Within DFT (r2SCAN), SbAl3N2P2 [P3m1, trigonal] is found to have a volume of 15.6 Å³ per atom.

KAlO2 [P-3m1, trigonal] was studied in MS2, where its volume equals 11.3 Å³ per atom. When KAlO2 (Pbca) is measured, the volume is 14.35 Å³/atom (diffraction).

Within r2SCAN+rVV10, AgBr2Cl6 [C2/c, monoclinic] is found to have a volume of 30.9 Å³ per atom.

Within r2SCAN+U, Ni4O(PO4)2 [P2_1/c, monoclinic] is found to have a volume of 10.4 Å³ per atom.

Within DFT (r2SCAN), La3Ni7Ag2 [R-3m, rhombohedral] is found to have a volume of 16.4 Å³ per atom.

Within hybrid DFT (HSE06), Cs4OBr2 [I4/mmm, tetragonal] is found to have a volume of 44.1 Å³ per atom.

In2Te [P63/mmc] was studied in DFT (LDA), where its volume equals 29.4 Å³ per atom.

Sc2TaNbO8 [Cm, monoclinic] was studied in DFT (r2SCAN), where its volume equals 13.8 Å³ per atom.

Within PET-OMat-S (machine-learned potential), Ru2Al3 [Fmmm, orthorhombic] is found to have a volume of 13.8 Å³ per atom.

Within DFT (r2SCAN), In3AuAs4 [I-42m] is found to have a volume of 27.5 Å³ per atom.

Within DFT (r2SCAN), TiCo6Al5 [Cmmm, orthorhombic] is found to have a volume of 11.5 Å³ per atom.

Within DFT-PBEsol, SiC [Imm2, orthorhombic] is found to have a volume of 10.8 Å³ per atom. As measured, SiC (R3m) has a volume of 10.33 Å³/atom (diffraction).

LiLa4AlO8 [Cmmm] was studied in DFT (r2SCAN), where its volume equals 12.9 Å³ per atom.

Within DFT-PBEsol, Ag2CuSiS4 [I-4] is found to have a volume of 19.5 Å³ per atom.

Na2Ga2GeSn [P-6m2, hexagonal] was studied in DFT (r2SCAN), where its volume equals 21.0 Å³ per atom.

Within DFT (r2SCAN), Li3PaS4 [P2/c, monoclinic] is found to have a volume of 19.4 Å³ per atom.